Calculated properties

formula & space group & case & functional & remark & result & observed \\
\hline
Cu$_{2}$CdSiSe$_{4}$ & I-42m, #121 & - & WC & - & volume 22.0 Å^3/atom & - \\
Cu3VSe4 & P-43m & at 300 K & r2SCAN & - & phonon frequency below which 50% of the heat is carried for a grain size of 100 nm 48 cm^-1; phonon frequency below which 90% of the heat is carried for a grain size of 100 nm 82 cm^-1 & - \\
Ag$_{2}$HgGeTe$_{2}$Se$_{2}$ & C2, #5 & Te-site vacancy, under the most favorable growth conditions for the defect & r²SCAN+rVV10 with HSE06 band edges & further charges may be stable & charge-state +2 formation energy (E$_{F}$ at the VB maximum) 0.98 eV; charge-state +1 formation energy (E$_{F}$ at the VB maximum) 1.41 eV; charge-state 0 formation energy (E$_{F}$ at the VB maximum) 1.39 eV & - \\
NiAl$_{2}$S$_{4}$ & Imma, #74 & - & r2SCAN & - & m*$_{DOS}$ (electrons) 1.2 m₀; effective conduction band density of states (300 K) 3.2e+19 per cm³; separation between the lowest conduction band and the next one of the same spin 0.08 eV; effective mass (holes) 0.72 m₀; valence-band density-of-states effective mass 1.5 m₀; N$_{V}$ (300 K) 4.7e+19 per cm³ & - \\
CuZnF5 & C2/m & - & r2SCAN & - & calculated E$_{g}$ 0.00 eV & - \\
MgCdSe$_{2}$ & I-42d, #122 & - & r²SCAN and r²SCAN+rVV10 & - & n (E ⊥ c) 2.269; refractive index for light polarized along the c axis 2.267 & - \\
Cu$_{6}$OF$_{11}$ & P1, #1 & - & r2SCAN & - & volume 11.2 Å^3/atom & - \\
Y$_{4}$PdSi$_{3}$ & Pmm2, #25 & - & r2SCAN & - & shortest Si–Si distance 2.50 angstrom; Pd–Si nearest-neighbor distance 2.58 angstrom; Y–Pd nearest-neighbor distance 2.95 angstrom; Y–Si nearest-neighbor distance 2.96 angstrom & - \\
a-As$_{45}$Ge$_{25}$Se$_{30}$ & - & - & r²SCAN with HSE06's shift & a learned potential made the glass & optical constant n at 1550 nm 3.588 & - \\
ZnY$_{2}$GeN$_{4}$ & I-42m, #121 & - & r²SCANh & - & calculated E$_{g}$ 1.76 eV & - \\
Ca$_{2}$IrPtAl$_{4}$ & Amm2, #38 & - & r2SCAN & - & resistivity × MFP, worst axis 26.2 ×10⁻¹⁶ Ω m² & - \\
Fe2Co3Si & Cmmm & - & r²SCAN+DMFT at 600 K with a fixed double counting, paramagnetic, with an assumed rate for phonons & - & dc resistivity ρ at T = 600 K (DMFT) 140.5 μΩ cm; S(600 K) from paramagnetic DMFT -18 uV/K & - \\
AgBiPtS3 & P212121 & - & r²SCAN shifted to the HSE06 gap & - & calculated offset of the absorption onset above the band gap 0.10 eV; photon energy at which the direct absorption coefficient reaches 10 μm⁻¹ 2.01 eV; direct contribution to the absorption coefficient at 589 nm 21 per μm; photovoltaic efficiency limit of a 0.5 μm film from direct optical transitions 28.3 % & - \\
KInS$_{2}$ & C2/c, #15 & - & PBEsol & - & formation energy per atom -0.96 eV atom⁻¹ & - \\
PdPt & Pmmn, #59 & - & r2SCAN & - & number of electrons in occupied 4d states per Pd atom 9.2; normalized first moment of the occupied Pd 4d projected density of states about E$_{F}$ -2.75 eV; number of electrons in occupied 5d states per Pt atom 8.9; normalized first moment of the occupied Pt 5d projected density of states about E$_{F}$ -3.26 eV & - \\
ThCuIn & F-43m, #216 & - & r2SCAN & - & ω$_{p}$ 1.31 eV; √⟨v_F²⟩ 4.16 ×10⁵ m/s; interconnect figure of merit ρλ 126 ×10⁻¹⁶ Ω m² & - \\
Cr$_{2}$Pt$_{6}$B & Fm-3m, #225 & - & r2SCAN & - & magnitude of the Cr spin magnetic moment with spin-orbit coupling 3.53 Bohr magnetons; total spin moment (SOC included) 7.62 μB per formula unit & - \\
RhInCu$_{2}$ & Pmm2, #25 & - & PBEsol & - & lowest zone-centre optic mode frequency (negative when imaginary) 75.61 cm^-1 & - \\
Na$_{2}$Pd(SeO$_{4}$)$_{2}$ & P-1, #2 & - & HSE06 & - & calculated min. direct gap 3.78 eV; calculated band gap with SOC 3.74 eV & - \\
kagome FeGe & - & ε_[11-20] = +0.8%, uniaxial & rMS-RPBEl & - & DOS within ~0.2 eV of E$_{F}$ 0.648 states/eV per atom; spin polarization P close to the Fermi level -39.81 %; largest local magnetic moment (spin contribution) 1.546 Bohr magnetons & unstrained FeGe (P6/mmm): ordered moment = 1.6 μB (single crystal, for Fe, 4.2 K, single-crystal neutron diffraction) \\
Ag$_{2}$AsSe$_{5}$ & P1, #1 & - & r²SCAN+rVV10 & - & bulk modulus B 22 GPa & - \\
HgNpO$_{2}$(TeO$_{3}$)$_{2}$ & C2/m, #12 & - & r²SCAN+rVV10 & - & energy above the convex hull 8 meV per atom; E$_{coh}$ per atom 4.45 eV atom⁻¹; crystallographic density D$_{x}$ 7.31 g/cm^3; SOC-corrected formation energy -1.658 eV atom⁻¹ & - \\
RhSb2 & P21/c & (100) surface, ending in Sb over Rh & r2SCAN & - & work function φ 4.77 eV & - \\
TlGdCu$_{2}$F$_{8}$ & I422, #97 & - & r²SCAN+U & - & mean Bader basin volume V$_{Bader}$ of Tl 27.1 Å3; mean Bader basin volume V$_{Bader}$ of Gd 13.7 Å3; mean Bader basin volume V$_{Bader}$ of Cu 11.3 Å3; mean Bader basin volume V$_{Bader}$ of F 14.1 Å3 & - \\